We ran PBEsol on GaBP$_{2}$ (P3m1, trigonal) and found that its Hill shear modulus is 81.54 GPa, its Young's modulus E in the Hill approximation is 196.8 GPa, its C11 is 218.1 GPa, its C12 is 52.38 GPa and its C13 is 41.27 GPa.
We ran r2SCAN on Y2Pt3Si (P-1) (no spin) and found that its volumetric mass density is 11.39 g/cc, its atomization energy per atom is 6.26 eV per atom and its electronic density of states at the Fermi level N(E$_{F}$) is 0.424 per eV per atom.
When Na$_{3}$BF$_{6}$ (Fm$\bar{3}$m, cubic) is calculated with r²SCAN+rVV10, the volumetric mass density is 3.11 g/cc, the energy relative to the most stable decomposition products is 320 meV atom⁻¹ and the atomization energy per atom is 4.30 eV per atom.
When WMo$_{2}$Se$_{6}$ (Cmcm, orthorhombic) is calculated with HSE06, the calculated band gap is 1.47 eV.
When FeOsCl8 (C2/c) is calculated with r2SCAN, the magnetic moment is 0.00 μB/atom.
We ran r²SCAN+U on Li$_{2}$Ni$_{3}$RhO$_{8}$ (C2/m, monoclinic) and found that its highest magnetic moment on any atom is 1.09 Bohr magnetons, its saturation magnetization is 0.09 T and its magnitude of the spin polarisation P at the Fermi energy is 100 %.
We ran HSE06 on molybdenum diselenide (P31m, trigonal) and found that its calculated band gap is 0.60 eV. As measured, MoSe2 (P63/mmc) has a band gap of 1.2 eV (single crystal, optical absorption).
We ran PBEsol on Na$_{4}$Pt$_{3}$ (P4/mmm, tetragonal) and found that its heat of formation is 0.23 eV per atom.
When KScSe$_{2}$ (R$\bar{3}$m, rhombohedral) is calculated with r2SCAN, the electronic dielectric constant is 5.77, the frequency of the lowest Γ-point optical mode is 109 1/cm, the highest optical phonon frequency for q → 0 including the nonanalytic term is 295 1/cm, the frequency of the softest polar mode is 155 1/cm and the static birefringence is 1.34.
When InSe:Cd ([Cd] = 10^17.6 cm⁻³, growth temperature 650 °C, anion share 0.9) is calculated with r²SCAN, the log10 of the hole concentration in cm⁻³ is 17.45, the log₁₀ solid solubility (cm⁻³) is 17.86 and the thermodynamic supersaturation is -0.0581 eV.
We ran r2SCAN on TiNbC (P3m1) and found that its in-plane ρλ product is 8.202 10⁻¹⁶ Ω m² and its out-of-plane (c-axis) ρλ product is 8.636 10⁻¹⁶ Ω m².
We ran HSE06 on AlSiP (Imm2, orthorhombic) and found that its electronic dielectric constant is 9.00, its frequency of the lowest Γ-point optical mode is 142 1/cm and its highest optical phonon frequency for q → 0 including the nonanalytic term is 515 1/cm.